DFT results

| Compound | Symmetry | Case | Theory | Remark | Result | experiment |
|---|---|---|---|---|---|---|
| HfRh2Ga | I4/mmm | - | HSE06 | - | ΔHf -1.2 eV atom⁻¹ | - |
| MgPd3In3 | R-3m | - | r2SCAN | - | elastic constant C11 159 GPa; elastic constant C12 74.9 GPa; elastic constant C13 73.6 GPa; elastic constant C33 196 GPa; elastic constant C44 30.9 GPa; elastic constant C14 15.0 GPa | - |
| Ta2WRe | Cmmm | spin-orbit: if heavy | Ziman's formula (on r2SCAN's electron-phonon coupling, with PBEsol's spin-orbit correction) | - | temperature coefficient of the phonon-limited resistivity at 300 K (r2SCAN, with any spin-orbit correction) 0.364 % per K | - |
| wurtzite AlN | P63mc | Li on Al's site next to Li on Al's site | r2SCAN | the host may rearrange around Li_Al–Li_Al(0); Li_Al–Li_Al can rearrange into a lower defect | pair binding energy for Li(Al)^{×} + Li(Al)^{×} ⇌ (Li(Al)–Li(Al))^{×} (energy cost of separating the pair) 0.27 eV | - |
| V6GeP | Pm-3 | - | r2SCAN | - | plasma frequency 3.26 eV; square root of the mean-square Fermi velocity 2.30 ×10⁵ m/s; ρ0 × λ 12.6 ×10⁻¹⁶ Ω m² | - |
| La6Sn3O2 | I4/mmm | - | MACE-MPA-0 (machine-learned potential) | - | C44 20.96 GPa; Poisson's ratio from the Hill-averaged bulk and shear moduli 0.304; vL (polycrystal) 3.603 km s⁻¹; vt (polycrystal) 1.911 km s⁻¹; θD from the mean sound velocity 206.2 K | - |
| Pd2AlCu | Pmmm | 3 + 3 superlattice | PBEsol | - | D(E) averaged from about 0.4 eV below to about 0.4 eV above EF 0.284 states/eV per atom; Voigt–Reuss–Hill shear modulus 65.81 GPa; polycrystalline Young's modulus (Hill) 175.7 GPa; Poisson's ratio from the Hill-averaged bulk and shear moduli 0.335; vL (polycrystal) 5.329 km s⁻¹; vt (polycrystal) 2.654 km s⁻¹ | - |
| GaAlBi2 | R3m | - | r2SCAN+rVV10 | - | elastic constant C11 84.7 GPa; elastic constant C12 29.0 GPa; elastic constant C13 23.4 GPa; elastic constant C33 89.7 GPa; elastic constant C44 22.3 GPa; elastic constant C14 -7.5 GPa | - |
| TiRh2 | Cmmm | - | r2SCAN | - | titanium 3d occupation number per atom 2.7; Ti 3d-band center vs. EF (occupied states) -2.35 eV; rhodium 4d occupation number per atom 8.3; Rh 4d-band center vs. EF (occupied states) -2.83 eV | - |
| GaAl3N4 | P-43m | Mg on Al's site, in the growth that favours it most | r2SCAN with HSE06 band edges | further charges may be stable | formation energy at the VBM for charge state 0 2.20 eV; formation energy at the VBM for charge state -1 3.32 eV | - |
| Ga2Sc2AlN5 | R3m | - | PET-OMat-S (machine-learned potential) | without LO-TO splitting | highest Γ-point phonon frequency 699 cm⁻¹ | - |
| Ba4PtTi2O10 | Cmce | Pt on Ba's site, site 8f at 0 0.23 0.1 | r2SCAN with HSE06 band edges | - | zero-phonon line (ZPL) for hole capture at q = -2 1.89 eV; reorganisation energy λ for hole capture by a centre of charge -2 0.73 eV; avg. phonon energy (h⁺ capture at q = -2) 52 meV; S (Huang–Rhys, lower bound) for h⁺ capture at q = -2 14.1; classical nonradiative hole-trapping barrier (defect charge -2 before capture) 0.46 eV; Eem (radiative h⁺ capture, initial charge -2) 1.16 eV | - |
| Ta2Mo5 | R-3m | (0001)-oriented surface, 6.4 Å film | HSE06 | - | work function φ 4.0 eV | - |
| Ba2ZnSb2 | Ibam | - | r2SCAN+rVV10 shifted to the HSE06 gap | - | calculated absorption onset relative to the band gap 0.30 eV; photon energy at which the direct absorption coefficient reaches 10 μm⁻¹ 1.84 eV; coefficient of direct absorption for 589 nm light 21 per μm; ideal solar conversion efficiency of a 0.5 micron thick PV cell without phonon-assisted absorption 20.6 % | - |
| rhombohedral double perovskite Ba2BiSbO6 | - | - | r2SCANh | - | volume 16 A^3/atom | volume 15.66 Å³/atom (diffraction) |
| Ca2MgAg3Sn4 | P-4m2 | - | r2SCAN | metallic, and in good metals electrons carry most of the heat | Pugh's ratio B/G 2.97; vl 3.71 km s⁻¹; shear sound velocity 1.79 km s⁻¹; vm 2.01 km s⁻¹; θD 205 K; minimum phonon thermal conductivity 0.48 W/(m·K) | - |